First-principles data

Calculations on intermetallic La2MnRh3Sn4 (P-4m2, No. 115) with r2SCAN yield an E_f of -0.72 eV per atom.
Calculations on intermetallic Hf3Sn (Pm-3m, No. 221) with r2SCAN yield an E_f of -0.27 eV per atom.
Calculations on W2Mo (I4/mmm) with r2SCAN yield an E_f of 0.00 eV per atom.
In experiments on PdIn (Pm-3m), the formation enthalpy is -122.8 kJ/mol (powder, 320 K, liquid-tin solution calorimetry). Calculations on intermetallic PdIn (Pm-3m, No. 221) with optB88-vdW yield an E_f of -0.46 eV per atom.
With r2SCAN, we obtain for intermetallic RhZn2Ga (P21/m, No. 11) an E_f of -0.37 eV per atom.
With PBEsol, we obtain for nickel bismuth antimonide (Ni6BiSb) (Cmmm, No. 65) an E_f of 0.00 eV per atom.
With SevenNet-0 (machine-learned potential), we obtain for PdCd (Pnma) an E_f of -0.39 eV per atom.
Calculations on intermetallic Ca3LaMg4 (P4/mmm, No. 123) with r2SCAN yield an E_f of -0.09 eV per atom.
With PET-MAD-S 1.6 (machine-learned potential), we obtain for CaY6Se8 (Fm-3m) an E_f of -2.13 eV per atom.
Calculations on FeRhCoSi (F-43m) with r2SCAN+rVV10 (remark: doubtful: it includes the strain energy of another functional's geometry) yield an E_f of -0.45 eV per atom.
Calculations on copper gallium oxide (CuGaO2) (P-6m2, No. 187) (without spin polarization) with r2SCAN+U yield an E_f of -1.20 eV per atom.
With r2SCAN+SOC, we obtain for titanium niobium tantalum nitride (TiNb2Ta2N5) (P3m1, No. 156) an E_f of -1.39 eV per atom.
With r2SCAN, we obtain for thulium tantalum manganese carbide (Tm7Ta8MnC16) (P-1, No. 2) an E_f of -0.65 eV per atom.
Calculations on yttrium cobalt carbide (Y3CoC4) (Immm, No. 71) with r2SCAN yield an E_f of -0.32 eV per atom.
With PET-OMAD-S+D3(BJ) (machine-learned potential), we obtain for beryllium cadmium zinc sulfide (BeCd2ZnS4) (R3m, No. 160) an E_f of -0.75 eV per atom.
With HSE06, we obtain for MoSi2C3 (P3m1) an E_f of 0.13 eV per atom.
With r2SCAN, we obtain for CsMnIO6 (P312, No. 149) an E_f of -1.24 eV per atom.
With r2SCAN, we obtain for intermetallic BaMgZn2 (Amm2, No. 38) an E_f of -0.10 eV per atom.
With r2SCAN+D3(BJ)-ATM, we obtain for strontium calcium zinc arsenide (SrCaZnAs2) (Cmc21, No. 36) an E_f of -1.20 eV per atom.
Calculations on Sn3GeO8 (C2/c) with r2SCAN yield an E_f of -1.82 eV per atom.
With PET-OMat-S (machine-learned potential), we obtain for YAuZn2Ge (I4mm) an E_f of -0.55 eV per atom.
Calculations on iron telluride (Fe3Te) (P4/nmm, No. 129) with r2SCAN yield an E_f of 0.06 eV per atom.
Calculations on Ba3Rh4In2 (C2/m) with r2SCAN yield an E_f of -0.40 eV per atom.
With r2SCAN+rVV10, we obtain for K4TiMn2As4 (I-42m) an E_f of -0.71 eV per atom.